Computed values

Task: estimate the HSE06 hybrid DFT result for monoclinic manganese(II) pyrovanadate (P2_1/c, No. 14).
Answer: calculated band gap 2.67 eV
Experiment gives Mn2V2O7 (beta, monoclinic thortveitite-like, C2/m) a band gap of 1.75 eV (powder, UV-vis diffuse reflectance).

Q: What does HSE06+D3(BJ) give for HfVI6 (C2/m)?
A: The calculated band gap is 2.43 eV.

Task: estimate the r²SCAN with HSE06 band edges result for a Ba self-interstitial in monoclinic BaZn2(PO4)2 (P2_1/c, No. 14) (remark: further charges may be stable).
Answer: zero-phonon energy for hole capture at a centre of charge +1 4.18 eV, reorganization energy for hole capture by the q = +1 defect 2.37 eV, vertical emission energy for radiative hole capture by the +1 state 1.82 eV and emission FWHM at 300 K for hole capture in charge state +1 0.90 eV

Task: estimate the r2SCAN meta-GGA result for TaMo (P4/nmm).
Answer: interband contribution to ε2 at 0.5 eV 40, interband contribution to ε2 at 0.75 eV 37, interband contribution to ε2 at 1 eV 38, interband contribution to ε2 at 1.25 eV 31, interband contribution to ε2 at 1.5 eV 26 and interband contribution to ε2 at 2 eV 26

Task: estimate the r²SCAN+U result for LiTlCoF6 (P42nm).
Answer: energy above hull (E_hull) 25 meV atom⁻¹, volumetric mass density 5.65 g cm⁻³ and DFT+SOC formation energy -2.376 eV per atom

Q: What does r²SCAN shifted to the HSE06 gap + spin-orbit coupling give for tetragonal Cs2PaOI5 (I4mm, No. 107)?
A: The ordinary-ray index of refraction at a wavelength of 589 nm is 1.98 and the refractive index for 589 nm light polarised parallel to the c-axis is 1.96.

Q: What does r²SCAN+rVV10 give for orthorhombic aluminium thiophosphate (I222, No. 23)?
A: The formation energy is -0.68 eV per atom.

Task: estimate the r2SCAN meta-GGA result for the (001) face of tetragonal Ag5(PO4)Se (P4/nmm, No. 129) (Se-terminated, with 4 Ag beneath, from the bulk band edges).
Answer: VBM depth below vacuum 5.43 eV

Task: estimate the r²SCAN+U result for Sr2La2CuMnO8 (C2/m).
Answer: avg. Bader charge (Sr) 1.60 e, avg. Bader charge (La) 2.10 e, avg. Bader charge (Cu) 1.18 e, avg. Bader charge (Mn) 1.98 e and avg. Bader charge (O) -1.32 e

Q: What does r2SCAN meta-GGA give for tetragonal PbSiGe6 (I-4, No. 82) (+2% (001) biaxial strain)?
A: The average volume per atom is 24.9 Å³/atom.

Task: estimate the SevenNet-l3i5 (machine-learned potential) result for LaIrNbO6 (P-31c).
Answer: formation energy -2.20 eV per atom

Task: estimate the r2SCAN meta-GGA result for rhombohedral SrNi2RhGa4 (R-3m, No. 166).
Answer: C_abs/V of a small sphere in water (400–700 nm) 23 μm²/μm³ and C_abs/V of a small sphere in water (700–1350 nm) 5.5 μm²/μm³

Q: What does r²SCAN + spin-orbit coupling give for hole-type charge carriers in orthorhombic CaYCuSeS2 (Cmcm, No. 63)?
A: The Seebeck coefficient (1e+18 cm⁻³ doping, 900 K) is 729 uV/K, the Seebeck coefficient (1e+19 cm⁻³ doping, 900 K) is 533 uV/K, the Seebeck coefficient (1e+20 cm⁻³ doping, 900 K) is 336 uV/K and the Seebeck coefficient (1e+21 cm⁻³ doping, 900 K) is 145 uV/K.

Task: estimate the r2SCAN meta-GGA result for Sc2CrB6 (Pbam).
Answer: unscreened Drude plasma frequency ħω_p 1.82 eV, minimum Drude plasma frequency over polarization directions 1.00 eV, ħω of the lowest plasmon 21.31 eV, solar absorptance of an opaque sample 51 %, daylight transmittance of a 10 nm film 28 % and energy width ΔE of the hyperbolic window 0.00 eV

Task: estimate the r²SCAN+D3(BJ) result for orthorhombic C2H10N2O5 (P2_12_12, No. 18) (at 2 gigapascals).
Answer: me* 1.68 m_e

Q: What does r2SCAN meta-GGA give for orthorhombic YSc3Cu2 (Pmc2_1, No. 26)?
A: The Y-4d N(EF) per eV per Y atom is 1.00, the Sc-3d N(EF) per eV per Sc atom is 0.97 and the Cu-3d N(EF) per eV per Cu atom is 0.070.

Task: estimate the BEEF-vdW result for YPd5S (P4/mmm).
Answer: average volume per atom 17.3 Å³/atom

Task: estimate the PET-OMat-S (machine-learned potential) result for monoclinic NiPtIn3 (P2/m, No. 10) (remark: without LO-TO splitting).
Answer: top zone-centre optical mode 194 cm-1

Q: What does r²SCAN+U give for monoclinic K4Cu4OCl10 (C2/c, No. 15)?
A: The energy above hull (E_hull) is 0.0 meV atom⁻¹ and the volumetric mass density is 2.74 g cm⁻³.
In the lab, it shows a density of 2.78 g/cm³ (ponomarevite, measured specific gravity).

Task: estimate the r²SCAN+rVV10 result for tetragonal Tl5IBr8 (I-4, No. 82).
Answer: volumetric mass density 6.30 g cm⁻³, energy relative to competing phases 64 meV atom⁻¹ and cohesive energy 2.47 eV per atom

Q: What does r2SCAN meta-GGA give for tetragonal Hf2MnPt (P4/mmm, No. 123)?
A: The n(Hf 5d) per atom summed over filled states is 3.1, the hafnium 5d band centre (filled states only, Fermi level at zero) is -2.66 eV, the n(Mn 3d) per atom summed over filled states is 5.7, the manganese 3d band centre (filled states only, Fermi level at zero) is -2.25 eV, the n(Pt 5d) per atom summed over filled states is 8.8 and the platinum 5d band centre (filled states only, Fermi level at zero) is -4.40 eV.

Task: estimate the r²SCAN+rVV10 result for the (0001) surface of Y6GaBi2 (P-62m) (ending in Y3Ga over Y3Bi2).
Answer: WF 3.39 eV

Task: estimate the GGA-PBEsol result for orthorhombic Co2Pt7 (Fmmm, No. 69).
Answer: density of states within about 0.2 eV of the Fermi energy 1.031 states/eV per atom, spin polarisation near the Fermi level -34.45 %, Voigt–Reuss–Hill shear modulus 108.9 GPa, modulus of elasticity (Hill average) 288.2 GPa, maximum local spin moment 2.060 Bohr magnetons and Poisson's ratio from the Hill-averaged bulk and shear moduli 0.323

Task: estimate the GGA-PBEsol result for orthorhombic Au2SnSb (Pmc2_1, No. 26).
Answer: calculated band gap 0.00 eV